First-principles data

At the DFT-r2SCAN level, Ti5Rh6Zn (space group Immm) shows a states at the Fermi level of 0.80 per eV per atom.

At the r²SCAN+rVV10 level, monoclinic Ra<sub>4</sub>In<sub>7</sub>AlTe<sub>16</sub> (space group Pm, monoclinic) shows a bulk modulus of 23 GPa.

At the DFT-r2SCAN level, orthorhombic BaPtGe<sub>2</sub> (space group Cmcm, orthorhombic) shows a density of 8.48 g/cm³, an energy above competing phases of 39 meV/atom, a cohesive energy of 4.64 eV/atom and a states at Fermi level of 0.52 per eV per atom.

At the PBEsol+D3(BJ) level, monoclinic Zn<sub>2</sub>Si<sub>2</sub>PSb<sub>2</sub>As (space group C2, monoclinic) shows a hole mass (harmonic mean over directions) of 0.144 m_e and an energy of mixing from Zn2Si2PAs3 and Zn2Si2PSb3 in the C2 structure of 29.13 meV/atom.

At the DFT-r2SCAN level, Ba2AuZn5 (space group Cmcm) shows a reflectance (450 nm) of 55 %, a reflectance (550 nm) of 66 %, a reflectance (633 nm) of 71 % and a reflectance (650 nm) of 71 %.

According to r²SCAN with HSE06 band edges, H in an interstitial position (H<sub>i</sub>) in tetragonal CuZn<sub>2</sub>AlS<sub>4</sub> (space group I-42m, tetragonal) has a zero phonon line (electron capture at charge 0) of 1.58 eV, a relaxation energy (electron capture at charge 0) of 0.93 eV, a mean phonon energy (electron capture at charge 0) of 74 meV and a classical barrier to nonradiative capture (electron capture at charge 0) of 0.11 eV.

According to DFT-r2SCAN, rhombohedral AgAlSiO<sub>4</sub> (space group R3c, rhombohedral) has a mean Bader charge (Ag) of 0.68 e, a mean Bader charge (Al) of 2.59 e, a mean Bader charge (Si) of 3.34 e and a mean Bader charge (O) of -1.65 e.

At the DFT-r2SCAN level, cubic BaLu<sub>2</sub>O<sub>4</sub> (space group Fd-3m, cubic) shows a bulk over shear modulus of 3.46, a longitudinal sound speed of 4.61 km/s, a transverse sound speed of 2.11 km/s, a mean sound speed of 2.37 km/s, a Debye temperature of 276 K and a minimum lattice thermal conductivity of 0.75 W/(m K).

According to DFT-r2SCAN, KAgF3 (space group Pnma) has a volume of 16 Å³ per atom. Experiment gives it a volume of 16.09 Å³/atom (293 K, diffraction).

At the DFT-r2SCAN level, Pd6Cu2B (space group Fm-3m) shows a bulk modulus of 171 GPa.

According to DFT-r2SCAN, monoclinic Pd<sub>2</sub>Ag<sub>3</sub>Au<sub>4</sub> (space group C2/m, monoclinic) has a unscreened plasma energy of free electrons of 6.56 eV, a least unscreened plasma energy over polarisations of 6.41 eV, a plasmonic quality −ε1/ε2 at 633 nm of 0.59, a sunlight absorbed by an opaque piece of 31 %, a daylight through a 10 nm film of 35 % and a width of hyperbolic range of 0.00 eV.

According to DFT-r2SCAN, the (311) face of α-Cr (8.9 Å film) has a surface energy of 3.9 J/m². Experiment gives Cr (Im-3m) a mean surface energy of 2.3 J/m² (solid-vapor, at the melting point).